Calculated properties

## MnFe₃Pd₁₂ (P4/mmm, #123)
r2SCAN results
bulk modulus B_0: 181 GPa

## SrCo4B4 (P42/n)
r2SCAN results
bulk modulus B_0: 199 GPa

## Bi2SnS4 (R-3m)
r2SCAN+rVV10 results
bulk modulus B_0: 39 GPa

## cubic boron nitride
vdW-DF2 results
bulk modulus B_0: 346 GPa
experimental value: bulk modulus = 369 GPa (cubic)

## Ca₂ScPt₇Ge₃ (I4̄m2, #119)
r2SCAN results
bulk modulus B_0: 140 GPa

## BaCa5Sr2Ta4O18 (P-6)
PBEsol results
bulk modulus B_0: 97 GPa

## Y₂CoNiSi₄ (Amm2, #38)
r2SCAN results
bulk modulus B_0: 132 GPa

## Laves phase CsBi₂
r2SCAN+rVV10 results
bulk modulus B_0: 32 GPa

## Ti₅Nb₂Mo₅ (C2/m, #12)
r2SCAN results
bulk modulus B_0: 181 GPa

## Y₆Pt₃AlGa₂ (C2, #5)
PBEsol results
bulk modulus B_0: 87 GPa

## Ti₆ZnSn (Pm3̄, #200)
r2SCAN results
bulk modulus B_0: 112 GPa

## Sr5Mg2In (Pbam)
r2SCAN results
bulk modulus B_0: 18 GPa

## Zr2InC MAX phase (P63/mmc)
BEEF-vdW results
bulk modulus B_0: 117 GPa
experimental value: bulk modulus = 127 GPa (211 MAX phase, hexagonal, powder, high-pressure XRD in DAC)

## Sc₆Mg₂₃ (Fm3̄m, #225)
r2SCAN results
bulk modulus B_0: 44 GPa

## RbCu₃O₂ (P3̄m1, #164)
r2SCAN results
bulk modulus B_0: 21 GPa

## Ag₂MnGeS₄ (I4̄2m, #121)
r2SCAN results
bulk modulus B_0: 62 GPa

## cubic antiperovskite Ba₃AsN
r2SCAN+rVV10 results
bulk modulus B_0: 44 GPa

## Ta₄MoSe₉S (R3m, #160)
r2SCAN+rVV10 results
bulk modulus B_0: 49 GPa

## LaSc₂O₄ (Cmcm, #63)
r2SCAN results
bulk modulus B_0: 171 GPa

## ScTaNb₂C₄ (P2/m, #10)
r2SCAN results
bulk modulus B_0: 283 GPa

## Sn₂IF₃ (C222₁, #20)
r2SCAN results
bulk modulus B_0: 13 GPa

## diiron nitride (Pnnm, #58)
r2SCAN results
bulk modulus B_0: 169 GPa
experimental value: Fe2N (ζ, Pbcn): bulk modulus = 162 GPa

## BaSrYWO₆ (P1̄, #2)
r2SCAN+U results
bulk modulus B_0: 145 GPa

## TlAlPAs (P4̄m2, #115)
PET-OMAD-S (machine-learned potential) results
bulk modulus B_0: 62 GPa

## GaSn₂Bi (I4̄2d, #122)
r2SCAN+rVV10 results
bulk modulus B_0: 44 GPa

## ordered Ga₀.₅In₀.₅S (R3̄m, #166)
r2SCAN results
bulk modulus B_0: 59 GPa

## RhCu₅ (Cmmm, #65)
PET-MAD-S 1.6 (machine-learned potential) results
bulk modulus B_0: 149 GPa

## SrMgGa2Al2 (P-3m1)
r2SCAN results
bulk modulus B_0: 49 GPa

## BaCaPrBiO₆ (P1̄, #2)
r2SCAN+rVV10 results
bulk modulus B_0: 123 GPa

## V₂Al (Cmcm, #63)
r2SCAN results
bulk modulus B_0: 166 GPa

## Sr2CoWO6 (P21/c)
r2SCAN+U results
bulk modulus B_0: 149 GPa

## Ac₃La (Pm3̄m, #221)
PBEsol results
bulk modulus B_0: 26 GPa